compound; symmetry; system; functional; remark; result; lab value
Ca2BeH6; Fm-3m; -; r2SCAN meta-GGA; -; energy of formation -0.48 eV/atom; -
Cd1 F5 Tl3; No. 129; -; r2SCAN+rVV10; -; "density 8.07 g/cm³; energy above competing phases 25 meV/atom; cohesive energy 3.50 eV/atom"; -
Hf2TiN3; P-3m1; on the lattice of Hf2TiC3; GGA-PBEsol; -; "resistivity from phonons at 300 K (in the basal plane) 27.14 μΩ cm; resistivity from phonons at 300 K (along c) 26.86 μΩ cm; electron-phonon coupling constant λ 0.940; electrons' mean free path at 300 K 3.191 nm"; -
C2 Ta1 Ti1; No. 166; -; r2SCAN meta-GGA; -; "density 9.86 g/cm³; energy above competing phases 10 meV/atom; cohesive energy 7.86 eV/atom; states at Fermi level 0.28 per eV per atom"; -
CrB-type calcium monosilicide; No. 63; P = 2 GPa; GGA-PBEsol; -; "density of states within about 0.2 eV of the Fermi level 0.459 states/eV per atom; Drude plasma energy (mean over directions) 3.067 eV; resistivity times mean free path, ρλ (mean over directions) 23.32 10⁻¹⁶ Ω m²"; -
MnO2; C2/m; -; r2SCAN+U; the magnetic order is undecided; "largest atomic moment 2.71 μB; magnetisation 0.57 T; lead of parallel spins over the best other order -5 meV per magnetic atom"; MnO2 (P42/mnm): ordered moment = 2.34 μB (for Mn)
Co1 F4 Mn1; No. 6; -; r2SCAN+U; -; "density 4.53 g/cm³; energy above competing phases 29 meV/atom"; -
AgAuO; Cmme; -; r2SCAN+D4; -; volume 17.4 Å³/atom; -
Br9 Na3 W2; No. 8; -; r2SCAN+rVV10; -; "density 4.95 g/cm³; energy above competing phases 63 meV/atom; cohesive energy 3.42 eV/atom"; -
Li2 Mn2 O3 Tl13; No. 12; -; r2SCAN meta-GGA; -; energy of formation -0.59 eV/atom; -
Zr2Tc; I4/mmm; -; r2SCAN meta-GGA; -; "density 7.84 g/cm³; energy above competing phases 16 meV/atom; cohesive energy 6.17 eV/atom; states at Fermi level 0.59 per eV per atom"; -
Li2 Mo1 O6 Zr1; No. 146; -; GGA-PBE; -; calculated smallest direct gap 2.720 eV; -
Cd1 La3 Na1 O6; No. 167; -; r2SCANh; -; net moment 0.00 μB/atom; -
C1 Si1 Th3; No. 63; -; PBEsol, Reuss's bound at 300 K; -; Reuss bulk modulus at 300 K by PBEsol 90 GPa; -
As2 Li2 Si1; No. 115; -; r2SCAN meta-GGA; -; volume 18.4 Å³/atom; -
rhombohedral antimony(III) iodide; No. 148; -; HSE06 hybrid DFT; -; calculated band gap 2.64 eV; band gap = 2.3 eV